Computed values

When BiCuO4 [Cmmm] is calculated with DFT-PBEsol, the volume is 11.7 Å^3/atom. When SrHOCl [P63mc] is calculated with MS-PBEl, the volume is 19.6 Å^3/atom. We ran DFT-r2SCAN on Ba4GeP [I41/amd] and found that its volume is 40.3 Å^3/atom. When K3LiPu2S6 [C2/m] is calculated with r2SCAN+rVV10, the volume is 25.3 Å^3/atom. When VSnO4 [Cmmm] is calculated with SevenNet-0 (machine-learned potential), the volume is 11.4 Å^3/atom. We ran DFT-PBEsol on InAl2GaP3As [Pm] and found that its volume is 22.1 Å^3/atom. When L12 ZrIr3 is calculated with OFR2, the volume is 15.3 Å^3/atom. When it is measured, the volume is 15.33 Å³/atom (diffraction). When Cu9Si12CO32F6 [P-1] is calculated with r2SCAN+U+rVV10, the volume is 11.8 Å^3/atom. When Ca2Ir4Ge3As [P-4m2] is calculated with DFT-r2SCAN, the volume is 18.0 Å^3/atom. We ran HSEsol on CuV2O6 [P-1] and found that its volume is 12.5 Å^3/atom. When NbIr4Al5 [P4/mmm] is calculated with DFT-r2SCAN, the volume is 14.1 Å^3/atom. When Cd3Hg2Se5 [I-4m2] is calculated with PBEsol0+SOC, the volume is 27.9 Å^3/atom. We ran HSE06+D3 on AgZnGaTe3 [Cm] and found that its volume is 28.7 Å^3/atom. When Co3NiSi8 [Pm-3m] (+1.5% isotropic strain within the (110) plane) is calculated with DFT-r2SCAN, the volume is 12.8 Å^3/atom. We ran DFT-r2SCAN on Fe2Co7Al6 [R-3m] and found that its volume is 11.9 Å^3/atom. We ran DFT-r2SCAN on AlB2-type YSi2 and found that its volume is 19.1 Å^3/atom. When YSi2 (P6/mmm) is measured, the volume is 17.53 Å³/atom (diffraction). When CsRbMg2Sb2 [P4mm] is calculated with PBEsol+D3(BJ), the volume is 32.5 Å^3/atom. We ran DFT-PBEsol on Zn2YIn3Ge2N8 [C2] and found that its volume is 13.6 Å^3/atom. When Ta3Cr [P4/mmm] (+1% isotropic strain within the (100) plane) is calculated with DFT-PBEsol, the volume is 16.2 Å^3/atom. We ran DFT-r2SCAN on LaIr2GaP [P4/nmm] and found that its volume is 17.7 Å^3/atom. When HgGaBr4 [P-1] (+4.5% isotropic strain within the (001) plane) is calculated with PET-OMAD-S+D3(BJ) (machine-learned potential), the volume is 30.3 Å^3/atom. We ran DFT-PBEsol on Mo4SnPN2 [P-6m2] and found that its volume is 13.7 Å^3/atom. When LaF2I [R-3m] is calculated with r2SCAN+D3(BJ), the volume is 22.2 Å^3/atom. We ran DFT-r2SCAN on NaBa2AmO6 [Fm-3m] and found that its volume is 15.3 Å^3/atom. When Y4OsBr4 [C2/c] is calculated with r2SCAN+rVV10, the volume is 28.3 Å^3/atom. We ran DFT-r2SCAN on CaCr2Al10 [P4/nmm] and found that its volume is 16.6 Å^3/atom. We ran DFT-r2SCAN on LaNb3O6 [P63/mcm] and found that its volume is 13.6 Å^3/atom. We ran HSEsol on AuGaO2 [R-3m] and found that its volume is 11.7 Å^3/atom. When PbBiO2I [I4mm] is calculated with DFT-r2SCAN, the volume is 22.7 Å^3/atom. When Ca2BiNiO6 [P21/m] is calculated with r2SCAN+U, the volume is 12.2 Å^3/atom. We ran DFT-PBEsol on CaIrGaAl [C2/m] and found that its volume is 19.1 Å^3/atom. We ran DFT-PBEsol on Sc3Ir2Tl [P4/mmm] and found that its volume is 18.4 Å^3/atom.